Computed values

orthorhombic Ba₄In₆O₁₃ [Iba2, orthorhombic] by Boltzmann equation in r2SCAN → fractional contribution of intermode tunnelling to κ_ph at T = 300 K from the phonon Boltzmann equation in r2SCAN 38.22 %, mean fractional phonon linewidth ⟨Γ/ω⟩ at T = 300 K from r²SCAN 4.2 %, mean κ_lat at T = 300 K obtained by solving the phonon Boltzmann equation with r2SCAN force constants 1.62 W/mK
stannite CuZn2GaSe4 [I-42m] by Boltzmann equation in r2SCAN → fractional contribution of intermode tunnelling to κ_ph at T = 300 K from the phonon Boltzmann equation in r2SCAN 1.86 %, ratio of largest to smallest principal lattice thermal conductivity at 300 K from the phonon Boltzmann equation at the r²SCAN level 1.07, smallest principal value of the lattice thermal conductivity tensor at 300 K from the Boltzmann transport equation with r²SCAN 9.19 W/mK, mean relative spectral width of the phonon modes at 300 K from Boltzmann transport theory at the r²SCAN level 1.37 %, mean κ_lat at T = 300 K obtained by solving the phonon Boltzmann equation with r2SCAN force constants 9.41 W/mK, direction-averaged κ_L (r2SCAN, 300 K, 20 nm grains) 2.23 W/mK
zinc-blende beryllium polonide [F-43m, cubic] by Boltzmann equation in r2SCAN → fractional contribution of intermode tunnelling to κ_ph at T = 300 K from the phonon Boltzmann equation in r2SCAN 0.00 %, ratio of largest to smallest principal lattice thermal conductivity at 300 K from the phonon Boltzmann equation at the r²SCAN level 1.00, smallest principal value of the lattice thermal conductivity tensor at 300 K from the Boltzmann transport equation with r²SCAN 49.22 W/mK, mean relative spectral width of the phonon modes at 300 K from Boltzmann transport theory at the r²SCAN level 0.60 %, mean phonon thermal conductivity at 300 K calculated with the r2SCAN functional 49.0 W/mK
orthorhombic Mg₂GeSiN₄ [Pmn2₁, orthorhombic] by Boltzmann equation in r2SCAN → fractional contribution of intermode tunnelling to κ_ph at T = 300 K from the phonon Boltzmann equation in r2SCAN 0.37 %, ratio of largest to smallest principal lattice thermal conductivity at 300 K from the phonon Boltzmann equation at the r²SCAN level 1.67, lowest directional κ_L at 300 K (r2SCAN) 45.0 W/mK, mean relative spectral width of the phonon modes at 300 K from Boltzmann transport theory at the r²SCAN level 0.41 %, mean κ_lat at T = 300 K obtained by solving the phonon Boltzmann equation with r2SCAN force constants 63.49 W/mK
tetragonal Sr₂SnO₄ (strontium orthostannate) [P4₂/ncm, tetragonal] by Boltzmann equation in r2SCAN → fractional contribution of intermode tunnelling to κ_ph at T = 300 K from the phonon Boltzmann equation in r2SCAN 23.82 %, ratio of largest to smallest principal lattice thermal conductivity at 300 K from the phonon Boltzmann equation at the r²SCAN level 1.67, smallest principal value of the lattice thermal conductivity tensor at 300 K from the Boltzmann transport equation with r²SCAN 1.63 W/mK, mean relative spectral width of the phonon modes at 300 K from Boltzmann transport theory at the r²SCAN level 4.33 %, mean phonon thermal conductivity at 300 K calculated with the r2SCAN functional 2.36 W/mK
GaAl4Sb5 [Imm2] by Boltzmann equation in r2SCAN+rVV10 → fractional contribution of intermode tunnelling to κ_ph at T = 300 K from the phonon Boltzmann equation in r2SCAN 0.46 %, ratio of largest to smallest principal lattice thermal conductivity at 300 K from the phonon Boltzmann equation at the r²SCAN level 1.28, smallest principal value of the lattice thermal conductivity tensor at 300 K from the Boltzmann transport equation with r²SCAN 32.62 W/mK, mean relative spectral width of the phonon modes at 300 K from Boltzmann transport theory at the r²SCAN level 0.32 %, r²SCAN+rVV10 κ_l,avg at T = 300 K 37.02 W/mK
rhombohedral Mg₂TiO₃ [R-3m, rhombohedral] by Boltzmann equation in r2SCAN → fractional contribution of intermode tunnelling to κ_ph at T = 300 K from the phonon Boltzmann equation in r2SCAN 2.00 %, ratio of largest to smallest principal lattice thermal conductivity at 300 K from the phonon Boltzmann equation at the r²SCAN level 1.90, smallest principal value of the lattice thermal conductivity tensor at 300 K from the Boltzmann transport equation with r²SCAN 22.37 W/mK, mean relative spectral width of the phonon modes at 300 K from Boltzmann transport theory at the r²SCAN level 0.40 %, mean phonon thermal conductivity at 300 K calculated with the r2SCAN functional 35.9 W/mK
rhombohedral ScSb₃Te₆ [R-3m, rhombohedral] by Boltzmann equation in r2SCAN+rVV10 (remark: relaxed again to a volume 8% larger than its try's) → fractional contribution of intermode tunnelling to κ_ph at T = 300 K from the phonon Boltzmann equation in r2SCAN 13.90 %, ratio of largest to smallest principal lattice thermal conductivity at 300 K from the phonon Boltzmann equation at the r²SCAN level 2.99, lattice thermal conductivity along the least conductive direction at 300 K (dispersion-corrected r2SCAN) 0.63 W/mK, average frequency-normalised phonon broadening at 300 K from r2SCAN including dispersion interactions 2.6 %, mean κ_lat at T = 300 K obtained by solving the phonon Boltzmann equation with r2SCAN force constants 1.47 W/mK
cubic AlSb (aluminum antimonide) [F-43m, cubic] by Boltzmann equation in r2SCAN+rVV10 → fractional contribution of intermode tunnelling to κ_ph at T = 300 K from the phonon Boltzmann equation in r2SCAN 0.56 %, ratio of largest to smallest principal lattice thermal conductivity at 300 K from the phonon Boltzmann equation at the r²SCAN level 1.00, smallest principal value of the lattice thermal conductivity tensor at 300 K from the Boltzmann transport equation with r²SCAN 56.30 W/mK, mean relative spectral width of the phonon modes at 300 K from Boltzmann transport theory at the r²SCAN level 0.18 %, mean κ_lat at T = 300 K obtained by solving the phonon Boltzmann equation with r2SCAN force constants 56.30 W/mK [expt.: thermal conductivity = 0.56 W/(cm K) (zincblende, polycrystal, 300 K, large grain)]
La2OSe2 [P21/c] by Boltzmann equation in r2SCAN+rVV10 → fractional contribution of intermode tunnelling to κ_ph at T = 300 K from the phonon Boltzmann equation in r2SCAN 8.76 %, ratio of largest to smallest principal lattice thermal conductivity at 300 K from the phonon Boltzmann equation at the r²SCAN level 1.37, smallest principal value of the lattice thermal conductivity tensor at 300 K from the Boltzmann transport equation with r²SCAN 2.10 W/mK, mean relative spectral width of the phonon modes at 300 K from Boltzmann transport theory at the r²SCAN level 1.80 %, mean κ_lat at T = 300 K obtained by solving the phonon Boltzmann equation with r2SCAN force constants 2.57 W/mK
monoclinic CaZn₃O₄ [Cm, monoclinic] by Boltzmann equation in r2SCAN → fractional contribution of intermode tunnelling to κ_ph at T = 300 K from the phonon Boltzmann equation in r2SCAN 2.23 %, ratio of largest to smallest principal lattice thermal conductivity at 300 K from the phonon Boltzmann equation at the r²SCAN level 1.70, lowest directional κ_L at 300 K (r2SCAN) 7.50 W/mK, mean relative spectral width of the phonon modes at 300 K from Boltzmann transport theory at the r²SCAN level 1.71 %, mean κ_lat at T = 300 K obtained by solving the phonon Boltzmann equation with r2SCAN force constants 9.98 W/mK
chalcopyrite CuBSe₂ [I-42d, tetragonal] by Boltzmann equation in r2SCAN → fractional contribution of intermode tunnelling to κ_ph at T = 300 K from the phonon Boltzmann equation in r2SCAN 2.64 %, ratio of largest to smallest principal lattice thermal conductivity at 300 K from the phonon Boltzmann equation at the r²SCAN level 1.15, smallest principal value of the lattice thermal conductivity tensor at 300 K from the Boltzmann transport equation with r²SCAN 6.92 W/mK, mean relative spectral width of the phonon modes at 300 K from Boltzmann transport theory at the r²SCAN level 1.38 %, mean phonon thermal conductivity at 300 K calculated with the r2SCAN functional 7.26 W/mK
SnGeTe2 [P63mc] by Boltzmann equation in r2SCAN+rVV10 → fractional contribution of intermode tunnelling to κ_ph at T = 300 K from the phonon Boltzmann equation in r2SCAN 1.82 %, ratio of largest to smallest principal lattice thermal conductivity at 300 K from the phonon Boltzmann equation at the r²SCAN level 6.62, smallest principal value of the lattice thermal conductivity tensor at 300 K from the Boltzmann transport equation with r²SCAN 0.67 W/mK, mean relative spectral width of the phonon modes at 300 K from Boltzmann transport theory at the r²SCAN level 1.57 %, mean κ_lat at T = 300 K obtained by solving the phonon Boltzmann equation with r2SCAN force constants 3.16 W/mK
hexagonal BeTe (beryllium telluride) [P6₃mc, hexagonal] by Boltzmann equation in r2SCAN+rVV10 → fractional contribution of intermode tunnelling to κ_ph at T = 300 K from the phonon Boltzmann equation in r2SCAN 0.12 %, ratio of largest to smallest principal lattice thermal conductivity at 300 K from the phonon Boltzmann equation at the r²SCAN level 1.33, smallest principal value of the lattice thermal conductivity tensor at 300 K from the Boltzmann transport equation with r²SCAN 47.22 W/mK, mean relative spectral width of the phonon modes at 300 K from Boltzmann transport theory at the r²SCAN level 0.21 %, r²SCAN+rVV10 κ_l,avg at T = 300 K 57.7 W/mK
Mg2Al2S5 [P-3m1] by Boltzmann equation in r2SCAN+rVV10 → fractional contribution of intermode tunnelling to κ_ph at T = 300 K from the phonon Boltzmann equation in r2SCAN 1.69 %, ratio of largest to smallest principal lattice thermal conductivity at 300 K from the phonon Boltzmann equation at the r²SCAN level 10.52, smallest principal value of the lattice thermal conductivity tensor at 300 K from the Boltzmann transport equation with r²SCAN 1.46 W/mK, mean relative spectral width of the phonon modes at 300 K from Boltzmann transport theory at the r²SCAN level 1.25 %, average lattice thermal conductivity at 300 K (r2SCAN, dispersion-corrected for layered and chain structures) 10.74 W/mK
orthorhombic AgGaTeSe [I2₁2₁2₁, orthorhombic] by Boltzmann equation in r2SCAN → fractional contribution of intermode tunnelling to κ_ph at T = 300 K from the phonon Boltzmann equation in r2SCAN 15.78 %, ratio of largest to smallest principal lattice thermal conductivity at 300 K from the phonon Boltzmann equation at the r²SCAN level 1.16, smallest principal value of the lattice thermal conductivity tensor at 300 K from the Boltzmann transport equation with r²SCAN 0.67 W/mK, mean relative spectral width of the phonon modes at 300 K from Boltzmann transport theory at the r²SCAN level 5.50 %, mean phonon thermal conductivity at 300 K calculated with the r2SCAN functional 0.711 W/mK
tetragonal CdZnTe₂ [I-42d, tetragonal] by Boltzmann equation in r2SCAN → fractional contribution of intermode tunnelling to κ_ph at T = 300 K from the phonon Boltzmann equation in r2SCAN 1.98 %, ratio of largest to smallest principal lattice thermal conductivity at 300 K from the phonon Boltzmann equation at the r²SCAN level 1.08, smallest principal value of the lattice thermal conductivity tensor at 300 K from the Boltzmann transport equation with r²SCAN 5.20 W/mK, mean relative spectral width of the phonon modes at 300 K from Boltzmann transport theory at the r²SCAN level 1.35 %, mean phonon thermal conductivity at 300 K calculated with the r2SCAN functional 5.48 W/mK [expt.: Cd0.5Zn0.5Te (alloy, F-43m): thermal conductivity = 2.473 W/(m K) (295 K, photopyroelectric diffusivity and effusivity)]
tetragonal Cu₂CoSnS₄ (CCoTS) [I-42m, tetragonal] by Boltzmann equation in r2SCAN → fractional contribution of intermode tunnelling to κ_ph at T = 300 K from the phonon Boltzmann equation in r2SCAN 1.00 %, mean fractional phonon linewidth ⟨Γ/ω⟩ at T = 300 K from r²SCAN 1.7 %
orthorhombic CuAl₃Sb₂Te₂ [Pmc2₁, orthorhombic] by Boltzmann equation in r2SCAN → fractional contribution of intermode tunnelling to κ_ph at T = 300 K from the phonon Boltzmann equation in r2SCAN 0.80 %, ratio of largest to smallest principal lattice thermal conductivity at 300 K from the phonon Boltzmann equation at the r²SCAN level 1.71, smallest principal value of the lattice thermal conductivity tensor at 300 K from the Boltzmann transport equation with r²SCAN 8.27 W/mK, mean relative spectral width of the phonon modes at 300 K from Boltzmann transport theory at the r²SCAN level 0.77 %, mean phonon thermal conductivity at 300 K calculated with the r2SCAN functional 11.2 W/mK
orthorhombic Sc₂TeS₂ [Immm, orthorhombic] by Boltzmann equation in r2SCAN+rVV10 → fractional contribution of intermode tunnelling to κ_ph at T = 300 K from the phonon Boltzmann equation in r2SCAN 2.42 %, ratio of largest to smallest principal lattice thermal conductivity at 300 K from the phonon Boltzmann equation at the r²SCAN level 1.59, smallest principal value of the lattice thermal conductivity tensor at 300 K from the Boltzmann transport equation with r²SCAN 5.02 W/mK, mean relative spectral width of the phonon modes at 300 K from Boltzmann transport theory at the r²SCAN level 3.36 %, mean κ_lat at T = 300 K obtained by solving the phonon Boltzmann equation with r2SCAN force constants 6.59 W/mK, average lattice thermal conductivity at 300 K for a grain size of 20 nm (r2SCAN+rVV10) 2.87 W/mK
monoclinic Ga2S3 [Cc] by Boltzmann equation in r2SCAN → fractional contribution of intermode tunnelling to κ_ph at T = 300 K from the phonon Boltzmann equation in r2SCAN 1.00 %, ratio of largest to smallest principal lattice thermal conductivity at 300 K from the phonon Boltzmann equation at the r²SCAN level 1.68, smallest principal value of the lattice thermal conductivity tensor at 300 K from the Boltzmann transport equation with r²SCAN 6.38 W/mK, mean relative spectral width of the phonon modes at 300 K from Boltzmann transport theory at the r²SCAN level 1.00 %, mean κ_lat at T = 300 K obtained by solving the phonon Boltzmann equation with r2SCAN force constants 7.95 W/mK